Calculated properties

1. TaAs2 [I4/mmm, tetragonal]: PET-OMAD-S (machine-learned potential) lowest optical phonon at the zone centre (negative if imaginary) 136.3 cm⁻¹, mean linear thermal expansion coefficient at 300 K 11.88 10⁻⁶/K, thermal expansion coefficient across the c axis at 300 K 10.68 10⁻⁶/K, thermal expansion coefficient along the c axis at 300 K 14.28 10⁻⁶/K, mean Grüneisen parameter at 300 K 2.123, heat capacity at constant pressure at 300 K 73.47 J/(mol K)
2. CsFeCrF7 [P21]: PET-OMat, harmonic (on a structure that the potential relaxed and DFT didn't) ratio of the lowest phonon gap's upper edge to its lower (1 if there is no gap) by a learned potential 1.07, zero-point energy by a learned potential 47.7 meV per atom, vibrational entropy at 298 K by a learned potential 277 J/(mol K), harmonic heat capacity at 298 K by a learned potential 213 J/(mol K)
3. ordered Al0.75Ga0.25P [P-43m, cubic]: PBEsol mean linear thermal expansion coefficient at 300 K 3.369 10⁻⁶/K, mean Grüneisen parameter at 300 K 0.513, heat capacity at constant pressure at 300 K 41.92 J/(mol K), entropy at 298.15 K 45.04 J/(mol K)
4. Na2AuP [Cmcm, orthorhombic]: PBEsol, harmonic, at constant volume harmonic heat capacity at 298 K by PBEsol 94.4 J/(mol K)
5. LiNi2CrO4 [I4/mmm, tetragonal]: harmonic phonons (r²SCAN+U, with PBEsol+U's Born charges) ratio of the lowest phonon gap's upper edge to its lower (1 if there is no gap) by r2SCAN+U 1, zero-point energy by r2SCAN+U 67.8 meV per atom, vibrational entropy at 298 K by r2SCAN+U 129.6 J/(mol K), harmonic heat capacity at 298 K by r2SCAN+U 152.8 J/(mol K)
6. KI [Fm-3m]: PBEsol mean linear thermal expansion coefficient at 300 K 40.85 10⁻⁶/K, mean Grüneisen parameter at 300 K 1.576, heat capacity at constant pressure at 300 K 52.12 J/(mol K), entropy at 298.15 K 106.78 J/(mol K); vs observed: linear thermal expansion coefficient = 40 10⁻⁶/K (300 K), Grüneisen parameter = 1.47 (NaCl structure, high-temperature limit), heat capacity = 52.8 J/(mol K) (300 K), standard entropy = 106 J/(mol K) (298 K)
7. KNaB2O4 [R3], element: Na: a learned potential, harmonic, on a structure that the potential relaxed and DFT didn't ratio of the lowest phonon gap's upper edge to its lower (1 if there is no gap) by a learned potential 1.37, zero-point energy by a learned potential 97.1 meV per atom, vibrational entropy at 298 K by a learned potential 154.4 J/(mol K), mean frequency of Na's vibrations by a learned potential 154 cm⁻¹, root-mean-square displacement of Na along one axis at 298 K by a learned potential 0.157 Å
8. MgGeO3 ilmenite, pressure: 4 GPa: PBEsol lowest optical phonon at the zone centre (negative if imaginary) 202.1 cm⁻¹, mean linear thermal expansion coefficient at 300 K 6.588 10⁻⁶/K, mean Grüneisen parameter at 300 K 1.253, heat capacity at constant pressure at 300 K 88.65 J/(mol K), entropy at 298.15 K 68.75 J/(mol K); vs observed: MgGeO3 (R-3) at ambient pressure: linear thermal expansion coefficient = 7.77 10⁻⁶/K (333 K, X-ray powder diffraction); MgGeO3 (phase not stated) at ambient pressure: standard entropy = 70.5 J/(mol K) (298 K)
9. Heusler LaCu2In, element: Cu: r²SCAN, harmonic ratio of the lowest phonon gap's upper edge to its lower (1 if there is no gap) by r2SCAN 1.24, zero-point energy by r2SCAN 17.9 meV per atom, vibrational entropy at 298 K by r2SCAN 186.8 J/(mol K), harmonic heat capacity at 298 K by r2SCAN 97.6 J/(mol K), mean frequency of Cu's vibrations by r2SCAN 85 cm⁻¹, root-mean-square displacement of Cu along one axis at 298 K by r2SCAN 0.183 Å
10. Cs2HgPdCl6 [I4/mmm, tetragonal], element: Cs: PBEsol, harmonic ratio of the lowest phonon gap's upper edge to its lower (1 if there is no gap) by PBEsol 1.07, zero-point energy by PBEsol 22.0 meV per atom, vibrational entropy at 298 K by PBEsol 473 J/(mol K), harmonic heat capacity at 298 K by PBEsol 239 J/(mol K), mean frequency of Cs's vibrations by PBEsol 41 cm⁻¹, root-mean-square displacement of Cs along one axis at 298 K by PBEsol 0.200 Å
11. CaMgGe [F-43m, cubic]: PBEsol mean linear thermal expansion coefficient at 300 K 15.18 10⁻⁶/K, mean Grüneisen parameter at 300 K 1.306, heat capacity at constant pressure at 300 K 71.58 J/(mol K), entropy at 298.15 K 95.76 J/(mol K)
12. hcp Ti: PBEsol lowest optical phonon at the zone centre (negative if imaginary) 126.9 cm⁻¹, mean linear thermal expansion coefficient at 300 K 7.455 10⁻⁶/K, mean Grüneisen parameter at 300 K 1.105, heat capacity at constant pressure at 300 K 24.31 J/(mol K), entropy at 298.15 K 31.73 J/(mol K); vs observed: linear thermal expansion coefficient = 8.41 10⁻⁶/K (293 K, 99.9% Ti), Grüneisen parameter = 1.15 (295 K, from tabulated expansion), heat capacity = 25 J/(mol K) (at STP), standard entropy = 30.7 J/(mol K) (298.15 K, evaluated compilation)
13. half-Heusler LiMgSb, element: Sb: PBEsol, harmonic, at constant volume harmonic heat capacity at 298 K by PBEsol 68.7 J/(mol K)
14. AlB2-type YB2 [P6/mmm]: PBEsol lowest optical phonon at the zone centre (negative if imaginary) 355.9 cm⁻¹, mean linear thermal expansion coefficient at 300 K 5.913 10⁻⁶/K, thermal expansion coefficient across the c axis at 300 K 5.142 10⁻⁶/K, thermal expansion coefficient along the c axis at 300 K 7.455 10⁻⁶/K, mean Grüneisen parameter at 300 K 1.206, heat capacity at constant pressure at 300 K 54.78 J/(mol K); vs observed: linear thermal expansion coefficient = 8.5 10⁻⁶/K (along c, 300 to 900 K), linear thermal expansion coefficient = 9.4 10⁻⁶/K (in the basal plane, 300 to 900 K), linear thermal expansion coefficient = 8.5 10⁻⁶/K (along c, 300 to 900 K)
15. scheelite-type PbWO4 [I4_1/a, tetragonal]: PBEsol mean linear thermal expansion coefficient at 300 K 14.25 10⁻⁶/K, mean Grüneisen parameter at 300 K 1.427, heat capacity at constant pressure at 300 K 120.18 J/(mol K), entropy at 298.15 K 165.24 J/(mol K); vs observed: linear thermal expansion coefficient = 26.8 10⁻⁶/K (PbWO4-I, scheelite type, along c, 300 to 450 K), heat capacity = 119.64 J/(mol K) (298 K), standard entropy = 167.4 J/(mol K) (298 K)
16. HfAu4 [I4/m, tetragonal], element: Au: PBEsol, harmonic ratio of the lowest phonon gap's upper edge to its lower (1 if there is no gap) by PBEsol 1, zero-point energy by PBEsol 18.8 meV per atom, vibrational entropy at 298 K by PBEsol 223.0 J/(mol K), mean frequency of Au's vibrations by PBEsol 97 cm⁻¹, mean force constant of Au by PBEsol 121 N/m, root-mean-square displacement of Au along one axis at 0 K by PBEsol 0.0318 Å